DFT results

MoPt2 [Immm, No. 71], at 4 GPa by r²SCAN → volume 14.9 Å³ per atom [experiment: MoPt2 (Immm) at ambient pressure: volume = 14.77 Å³/atom (diffraction)]
antiperovskite Co3CuN by optB86b-vdW → lowest optical phonon at the zone centre (negative if imaginary) 141.3 cm⁻¹